Laboratory data

- BaZnSnS4 (Fdd2, Z = 32, diffraction): unit cell volume (measured) 5999 Å³
- B (tetragonal, P42/nnm, 50 atoms per cell): unit cell volume (measured) 386.5 Å³
- Li2S (Fm-3m, 12 atoms per cell, diffraction): unit cell volume (measured) 186 Å³
- Na3SbSe3 (P213, Z = 4, single crystal, 123 K, single-crystal X-ray diffraction): unit cell volume (measured) 734.5 Å³
- PbFe12O19 (magnetoplumbite, P63/mmc, 64 atoms per cell): unit cell volume (measured) 694.1 Å³
- Cu4Sn7S16 (rhombohedral, R-3m, hexagonal axes, Z = 3, polycrystal, mechanically alloyed, spark plasma sintered at 600 C): unit cell volume (measured) 1697 Å³
- NdHg (B2, Pm-3m, Z = 1): unit cell volume (measured) 53.67 Å³
- Pa (tetragonal, I4/mmm, 2 atoms per cell, 298 K): unit cell volume (measured) 50.06 Å³
- H8C5N3Cl (C2/m, Z = 4, 100 K, diffraction): unit cell volume (measured) 661.1 Å³
- Nd4CdNi (F-43m, 96 atoms per cell, Guinier powder X-ray diffraction): unit cell volume (measured) 2651 Å³
- EuPd3 (Pm-3m, 4 atoms per cell): unit cell volume (measured) 68.42 Å³
- Na2Si2O5 (I41/a, 72 atoms per cell, diffraction): unit cell volume (measured) 1011 Å³
- Sr2SnO4 (I4/mmm, 14 atoms per cell, powder XRD): unit cell volume (measured) 207 Å³
- PuI4O12 (P42/n, 34 atoms per cell, 193 K, diffraction): unit cell volume (measured) 514.8 Å³
- Lu2FeB6 (Pbam, 36 atoms per cell, diffraction): unit cell volume (measured) 355 Å³
- H9C3NClO (P212121, 120 atoms per cell, 150 K, diffraction): unit cell volume (measured) 1052 Å³
- USb (NaCl structure, Fm-3m, 8 atoms per cell): unit cell volume (measured) 238 Å³
- Pd3Sn (ordered Cu3Au type, Pm-3m, 4 atoms per cell): unit cell volume (measured) 62.95 Å³
- K2AlH2OF5 (Cmcm, 44 atoms per cell, diffraction): unit cell volume (measured) 559.2 Å³
- C5H10O3N2 (P212121, Z = 4, 12 K, diffraction): unit cell volume (measured) 688.6 Å³
- AlN (wurtzite, P63mc, Z = 2): unit cell volume (measured) 41.63 Å³
- K2PtBr4 (P4/mmm, 7 atoms per cell, cell quoted from ICSD 6063): unit cell volume (measured) 233.7 Å³
- Lu(Fe2Ge)2 (P42/mnm, Z = 2, polycrystal, 60 K, neutron powder diffraction): unit cell volume (measured) 200.3 Å³
- FeSb (NiAs type, P63/mmc, 4 atoms per cell): unit cell volume (measured) 73.81 Å³